{"formula": "Rb3LaV2O8", "sg": "P21/m", "xc": "r²SCAN shifted to the HSE06 gap", "long-wavelength index of refraction": 1.85, "optical permittivity ε_opt": 3.43, "n(589 nm)": 1.89, "Δn (long-wavelength limit)": 0.015, "birefringence at 589 nm": 0.016, "Abbe number V_d": 32}
{"formula": "IrSbTe", "sg": "P213, cubic", "case": "H in an interstitial position, in the growth environment that most promotes this defect", "xc": "r²SCAN with HSE06 band edges", "formation energy at the VBM for charge state +1 [eV]": 0.52, "formation energy at the VBM for charge state 0 [eV]": 1.75, "formation energy at the VBM for charge state -1 [eV]": 3.10}
{"formula": "spessartine garnet Mn3Al2Si3O12", "xc": "GGA-PBEsol", "elastic stiffness constant C33 [GPa]": 286, "elastic stiffness constant C44 [GPa]": 80.5, "elastic stiffness constant C66 [GPa]": 80.5, "observed": "C44 95.2 GPa (spessartite, garnet, single crystal, 298 K, 95 mol% spessartite)"}
{"formula": "LaCl2I", "sg": "R-3m, rhombohedral", "xc": "HSE06+D3(BJ)", "CBM effective mass [m_e]": 1.00}
{"formula": "SrPtRuO6", "sg": "P312, trigonal", "xc": "r²SCAN", "Sr 4d projected DOS at the Fermi level (states/eV per Sr atom)": 0.061, "Pt 5d projected DOS at the Fermi level (states/eV per Pt atom)": 0.71, "Ru 4d projected DOS at the Fermi level (states/eV per Ru atom)": 0.98, "O 2p projected DOS at the Fermi level (states/eV per O atom)": 0.37}
{"formula": "Ca2WN3", "sg": "P-1", "case": "at 600 K", "xc": "r²SCAN", "median mean free path of heat carriers [nm]": 7.3, "median phonon group velocity (heat-carrying modes) [km/s]": 2.7, "median phonon scattering time for heat-carrying modes [ps]": 2.5}
{"formula": "CoTi2WN5", "sg": "C2/m, monoclinic", "xc": "r²SCAN", "ρ_calc [g/cm³]": 7.30, "atomisation energy per atom [eV/atom]": 6.03, "electronic density of states at the Fermi level N(E_F) [per eV per atom]": 0.14}
{"formula": "TiGe", "sg": "Pnma, orthorhombic", "xc": "GGA-PBEsol", "cell volume per atom [Å^3/atom]": 15.6}
{"formula": "LaCuW2O8", "sg": "P-1, triclinic", "xc": "r²SCAN", "elastic constant C11 [GPa]": 141, "elastic constant C12 [GPa]": 74.6, "elastic constant C13 [GPa]": 47.7, "elastic constant C22 [GPa]": 215, "elastic constant C23 [GPa]": 79.4, "elastic constant C33 [GPa]": 101}
{"formula": "Sr3TaP3O", "sg": "Pnma, orthorhombic", "xc": "r²SCAN+rVV10", "u_rms(P) along a at 298 K [angstrom]": 0.101, "rms displacement of P along the b axis at 298 K [angstrom]": 0.097, "√⟨u_c²⟩ of P at 298 K [angstrom]": 0.101, "u_rms(O) along a at 298 K [angstrom]": 0.085, "rms displacement of O along the b axis at 298 K [angstrom]": 0.094, "√⟨u_c²⟩ of O at 298 K [angstrom]": 0.099}
{"formula": "SrCu2TiS4", "sg": "I222, orthorhombic", "xc": "r²SCAN", "remark": "has imaginary modes; without LO-TO splitting", "ω_max(Γ) [1/cm]": 409}
{"formula": "Fr2AgBiF6", "sg": "Fm-3m, cubic", "xc": "r²SCAN", "mean atoms-in-molecules (AIM) charge on Fr [e]": 0.93, "mean atoms-in-molecules (AIM) charge on Ag [e]": 0.79, "mean atoms-in-molecules (AIM) charge on Bi [e]": 2.18, "mean atoms-in-molecules (AIM) charge on F [e]": -0.81}
{"formula": "hexagonal perovskite Ba3MgSb2O9", "xc": "HSE06+D3", "lattice constant a [angstrom]": 5.783, "c-axis lattice parameter [angstrom]": 14.290, "observed": "a = 5.844, c = 14.409 Å (diffraction)"}
{"formula": "a-In2O3-ZnO-Al2O3 (21.4 mol% ZnO and 6.2 mol% Al2O3, balance In2O3)", "xc": "r²SCAN+rVV10", "remark": "a learned potential made the glass", "specific heat capacity in the harmonic approximation at 500 K [kJ/(kg K)]": 0.440, "specific heat capacity in the harmonic approximation at 600 K [kJ/(kg K)]": 0.452}
{"formula": "Ca2Pt4Al3Ge", "sg": "P-4m2, tetragonal", "xc": "r²SCAN", "Ca 3d projected DOS at the Fermi level (states/eV per Ca atom)": 0.42, "Pt 5d projected DOS at the Fermi level (states/eV per Pt atom)": 0.38, "Al 3p projected DOS at the Fermi level (states/eV per Al atom)": 0.44, "Ge 4s projected DOS at the Fermi level (states/eV per Ge atom)": 0.037, "Ge 4p projected DOS at the Fermi level (states/eV per Ge atom)": 0.54}
{"formula": "rock-salt GeSe", "sg": "Fm-3m, cubic", "case": "holes", "xc": "r²SCAN + spin-orbit coupling", "remark": "The undoped crystal's own electrons and holes change the coefficient by 10 μV/K or more up to 10¹⁸ per cm³ at 300 K, up to 10¹⁹ at 600 K and up to 10¹⁹ at 900 K, and the second set's often at heavier doping and lower temperature too. Those values hang on the gap, and on giving electrons and holes the same relaxation time. r2SCAN usually makes a gap too narrow. HSE06 gives these bands a gap of 0.14 eV", "largest ratio of power factor to scattering time at room temperature [×10¹⁰ W/(m K² s)]": 19, "largest ratio of power factor to scattering time at 600 K [×10¹⁰ W/(m K² s)]": 84, "largest ratio of power factor to scattering time at 900 K [×10¹⁰ W/(m K² s)]": 150}
{"formula": "MgNi2Fe3Sb(PO4)6", "sg": "P1, triclinic", "xc": "r²SCAN+U", "valence band edge splitting ΔE_v between spin channels [eV]": 0.02, "spin splitting between the conduction band edges [eV]": 0.04}
{"formula": "SrAg2O4", "sg": "I41/a, tetragonal", "xc": "r²SCAN", "energy above the convex hull [meV/atom]": 0.0, "atomisation energy per atom [eV/atom]": 3.81, "ρ_calc [g/cm³]": 6.34}
{"formula": "Li5La5Si4N12", "sg": "P-4b2, tetragonal", "case": "P substituting for Si", "xc": "r²SCAN with HSE06 band edges", "charge-state transition level (+1/0) referenced to the VBM [eV]": 3.48, "charge-state transition level (+1/0) under the CBM [eV]": 0.06}
{"formula": "Cu2Au2Si", "sg": "Fmm2, orthorhombic", "xc": "r²SCAN", "electric field gradient V_zz at Cu [×10²¹ V/m²]": -1.05, "size of the Cu NMR quadrupolar coupling C_Q [MHz]": 5.57, "highest Cu NQR frequency [MHz]": 2.79, "electric field gradient V_zz at Si [×10²¹ V/m²]": -2.77}
{"formula": "K4CdAs2", "sg": "R-3m, rhombohedral", "xc": "r²SCAN+rVV10", "CBM effective mass [m_e]": 0.27}
{"formula": "In6BAsP2Sb4", "sg": "Cm, monoclinic", "xc": "PET-MAD-S 1.6 (machine-learned potential)", "enthalpy of formation [eV/atom]": -0.08}
{"formula": "SiAsTe3", "sg": "R-3, rhombohedral", "case": "electrons", "xc": "HSE06 + spin-orbit coupling", "absolute Seebeck coefficient S(T = 600 K) at doping level N = 1e+18 cm⁻³ [μV K⁻¹]": -491, "absolute Seebeck coefficient S(T = 600 K) at doping level N = 1e+19 cm⁻³ [μV K⁻¹]": -311, "absolute Seebeck coefficient S(T = 600 K) at doping level N = 1e+20 cm⁻³ [μV K⁻¹]": -175, "absolute Seebeck coefficient S(T = 600 K) at doping level N = 1e+21 cm⁻³ [μV K⁻¹]": -67}
{"formula": "Hf2MoCu", "sg": "Fm-3m", "xc": "DFT-LDA", "electronic DOS in a window of about ±0.2 eV centered on the Fermi energy [states/eV per atom]": 0.709, "⟨v_F⟩ [10⁵ m/s]": 4.113}